Computed values

monoclinic Ba2BiTaO6, substitutional Sn impurity at the Bi site
functional: DD-RSH-CAM
remark: The perfect crystal gains by a distortion that a defect or a carrier set off in another calculation, so it is probably unstable at 0 K, and these numbers are for the undistorted form
(-/+) charge transition level above the VBM: 3.00 eV
(-/+) charge transition level below the CBM: 1.23 eV

Ba4Al4Si3As (P-6m2, #187)
functional: r2SCAN+rVV10
volume per atom: 27.4 Å³/atom

Cd2MnPaO6 (P-1, #2)
functional: r2SCAN+U
effective electron mass at 8° to the [10−1] direction: 3.1 m0
effective electron mass at 5° to the [101] direction: 3.9 m0

P4/mmm CoPt(100) on Cmcm Ta3N5(001)
functional: r2SCAN+rVV10
shortest distance across the interface: 1.90 Å
dipole potential step across the interface: 0.82 eV

SiO2 (110) [I-42d] on top of CuI (11-20) [P63mc]
functional: r2SCAN+rVV10
shortest distance across the interface: 1.98 Å

LuCr2Mo5O12 (R3)
functional: r2SCAN+U
ΔE vs. competing phases: 44 meV/atom

NaTlNiCl6 (P-31c, #163)
functional: r2SCAN+U+rVV10
Ni–Cl nearest-neighbor distance: 2.41 Å
Tl–Cl nearest-neighbor distance: 2.60 Å
Na–Cl nearest-neighbor distance: 2.79 Å

Mg2Ir3Zn6 (C2/m)
functional: r2SCAN meta-GGA
reflection dip wavelength λ_dip: 510 nm
reflectivity at the dip: 43 %

ReWS3Se (P3m1, #156)
functional: LAK
magnetization M: 0.17 Bohr magnetons per atom

Cu2SnSiP4 (Ama2, #40)
functional: PET-OMAD-S (machine-learned potential)
volume per atom: 19.0 Å³/atom

Hf2V3Ga (R-3m)
functional: r2SCAN meta-GGA
bulk elastic modulus: 115 GPa

CdAlSbS (R3m, #160), substitutional In impurity at the Cd site
functional: r2SCAN+rVV10 with HSE06 band edges
remark: further charges may be stable
number of unpaired spins in charge state +1: 0.00
number of unpaired spins in charge state 0: 1

SrS3 (P-421m), (101) surface, ending in S over Sr, from the bulk band edges
functional: r2SCAN meta-GGA
E_vac − E_CBM: 3.08 eV

Ba2LaSbO6 (R-3, #148), substitutional N impurity at the O site, in the growth that favours it most
functional: r2SCAN with HSE06 band edges
formation energy at the VBM for charge state +1: 1.48 eV
formation energy at the VBM for charge state 0: 2.96 eV
formation energy at the VBM for charge state -1: 5.26 eV

Ir2CuAl4 (R-3m, #166), neutral Cu vacancy defect, Cu-rich
functional: r2SCAN meta-GGA
ΔE_f: 0.65 eV

rock-salt ZnS (Fm-3m)
functional: SevenNet-0 (machine-learned potential)
volume per atom: 16.7 Å³/atom
observed: ZnS (P63mc): volume = 19.81 Å³/atom (diffraction)